Calculated properties

| formula | space group | case | measured | functional | remark | result |
|---|---|---|---|---|---|---|
| ordered BaIn0.5Ga1.5 | Fmmm | - | - | DFT (r2SCAN) | - | ΔEf -0.57 eV/atom |
| MgYAl4 | Immm | - | - | rVV10 | - | calculated E_gap 0.00 eV |
| SnGeSe2 | Pm | +1.5% uniaxial strain along [010] | - | rev-vdW-DF2 | - | hole effective mass (harmonic mean over directions) 0.360 m_e; strain energy 0.805 meV atom⁻¹; applied uniaxial stress (σ > 0 for tension) 0.680 GPa |
| PbBeSiO4 | Cm | - | - | DFT (r2SCAN) | - | electron effective mass 1.50 m_e |
| ordered W0.75Mo0.25SeS | P-6m2 | - | - | r2SCAN+rVV10 | - | EFG tensor eigenvalue Vzz for Mo -8.45 ×10²¹ V/m²; ηQ(Mo) 0.00; absolute value of eQV_zz/h at the molybdenum nucleus 4.49 MHz; highest nuclear quadrupole resonance frequency of molybdenum 1.35 MHz |
| CsCl-type LaAg | Pm-3m | - | C44 = 20.9 GPa (270 K, elastic constant measurement) | r2SCAN+D3 | - | elastic constant C33 74.1 GPa; elastic constant C44 24.0 GPa; elastic constant C66 24.0 GPa |
| Ag5(BF4)F4 | I-4 | - | - | DFT (r2SCAN) | - | non-SOC r2SCAN band gap 1.11 eV |
| Cr2HfS4 | C2/m | at T = 300 K | - | DFT (r2SCAN) | metallic, and in good metals electrons carry most of the heat; the lattice part leaves out scattering by electrons, so may be too high | single-grain lattice thermal conductivity κl (a axis, 100 nm grain) 1.9 W/(m K); lattice thermal conductivity along the b axis within a single 100 nm grain 2.8 W/(m K); lattice thermal conductivity κL of an individual 100 nm crystallite along the c axis 1.5 W/(m K) |
| GeSi6C | P3m1 | - | - | PET-OMAD-S (machine-learned potential) | - | mean atomic volume 17.7 Å³/atom |
| Na4MgH6 | Cc | - | - | r2SCAN shifted to the HSE06 gap | - | long-wavelength limit of the optical refractive index n∞ 1.65; high-frequency dielectric constant 2.71; index of refraction at 589 nm 1.70; long-wavelength birefringence 0.008; birefringence Δn at 589 nm 0.010; Abbe number 18 |
| double perovskite Ca2MgWO6 | - | hydrogen at an interstitial site (H_i) | - | r2SCAN with HSE06 band edges | further charges may be stable | zero-phonon line energy E_ZPL for capture of a hole by the defect with charge 0 3.81 eV; reorganisation energy λ for hole capture by a centre of charge 0 1.04 eV; average vibrational quantum for hole capture by a center of charge 0 81 meV; Huang–Rhys factor (lower bound) for hole capture in the 0 charge state 12.9; crossing-point barrier for nonradiative multiphonon hole capture by the center in charge state 0 1.84 eV; emission peak energy for radiative hole capture in charge state 0 2.77 eV |
| VWP2 | P-3m1 | - | - | DFT (r2SCAN) | - | mean atomic volume 13.8 Å³/atom |
| NbPd2Pt9 | P4/mmm | - | - | DFT (r2SCAN) | - | mean Bader charge on niobium atoms 1.77 e; mean Bader charge on palladium atoms 0.15 e; mean Bader charge on platinum atoms -0.23 e |
| Ca4Al6O13 | I-43m | - | - | HSE06+BSE | - | exciton binding energy (lowest direct state) 0.965 eV; energy of the first bright exciton 4.601 eV; refractive index at 589 nm including excitonic effects 1.689 |
| Pt6Al7InSi | P1 | - | - | hybrid DFT (HSE06) | - | mean atomic volume 16.2 Å³/atom |
| BS | R-3m | - | - | rev-vdW-DF2 | - | mean atomic volume 13.7 Å³/atom |